Simulation summary

With DFT-r2SCAN, we obtain for O4TeZn (Cmmm, No. 65) a shear modulus μ of 72 GPa and a Young's modulus (Y) of 185 GPa. With DFT-r2SCAN, we obtain for RhInGa2 intermetallic (Cmcm, No. 63) a shear modulus μ of 45.3 GPa, a Young's modulus (Y) of 119 GPa, a Poisson's coefficient ν of 0.31, a crystal density of 8.58 g/cm³, an incompressibility K of 104 GPa and an elastic anisotropy index Aᵁ of 1.7. Calculations on OSb3Y4 (P4/nmm, No. 129) with DFT-r2SCAN yield a shear modulus μ of 40 GPa and a Young's modulus (Y) of 101 GPa. With DFT-r2SCAN, we obtain for Y3CuSiSe7 (P63) a shear modulus μ of 29.1 GPa, a Young's modulus (Y) of 75.1 GPa, a Poisson's coefficient ν of 0.29, a crystal density of 5.45 g/cm³, an incompressibility K of 58.2 GPa and an elastic anisotropy index Aᵁ of 0.63. Experiment gives it a density of 5.565 g/cm³ (hexagonal, calculated from X-ray cell). With r²SCAN+U, we obtain for LiVO2 (C2/m) a shear modulus μ of 82.0 GPa, a Young's modulus (Y) of 203 GPa, a Poisson's coefficient ν of 0.24, a crystal density of 4.17 g/cm³, an incompressibility K of 128 GPa and an elastic anisotropy index Aᵁ of 0.76. Experiment gives LiVO2 (R-3m) a density of 4.4 g/cm³. Calculations on Ti4MoCo3 intermetallic (P4/mmm, No. 123) with DFT-r2SCAN yield a shear modulus μ of 65 GPa. Calculations on Fe2O4Si (I-42d, No. 122) with DFT-r2SCAN yield a shear modulus μ of 20 GPa and a Young's modulus (Y) of 58 GPa. Experimentally, Fe2O4Si (Pnma) has a Young's modulus of 141 GPa (296 K, from the bulk modulus and Poisson's ratio measured by Chung). Experimentally, Fe2O4Si (fayalite, Pnma) has a shear modulus of 50 GPa. With DFT-r2SCAN, we obtain for Li3Zr4F19 (P-1) a shear modulus μ of 25.8 GPa, a Young's modulus (Y) of 63.0 GPa, a Poisson's coefficient ν of 0.22, a crystal density of 3.61 g/cm³, an incompressibility K of 36.1 GPa and an elastic anisotropy index Aᵁ of 1.2. Calculations on Sc5SiTe5 (C2/m, No. 12) with r²SCAN+rVV10 yield a shear modulus μ of 40 GPa and a Young's modulus (Y) of 99 GPa. With DFT-r2SCAN, we obtain for Pd5Cu4Ga intermetallic (P4/mmm, No. 123) a shear modulus μ of 51.0 GPa, a Young's modulus (Y) of 139 GPa, a Poisson's coefficient ν of 0.37, a crystal density of 10.6 g/cm³, an incompressibility K of 173 GPa and an elastic anisotropy index Aᵁ of 4.5. With DFT-r2SCAN, we obtain for NbNiPd2 intermetallic (Pmmn, No. 59) a shear modulus μ of 71.9 GPa, a Young's modulus (Y) of 194 GPa, a Poisson's coefficient ν of 0.35, a crystal density of 10.6 g/cm³, an incompressibility K of 215 GPa and an elastic anisotropy index Aᵁ of 0.62. Calculations on Zr2Mn2Sn intermetallic (Cmmm, No. 65) with DFT-r2SCAN yield a shear modulus μ of 44.1 GPa, a Young's modulus (Y) of 114 GPa, a Poisson's coefficient ν of 0.29, a crystal density of 7.03 g/cm³, an incompressibility K of 89.5 GPa and an elastic anisotropy index Aᵁ of 0.68.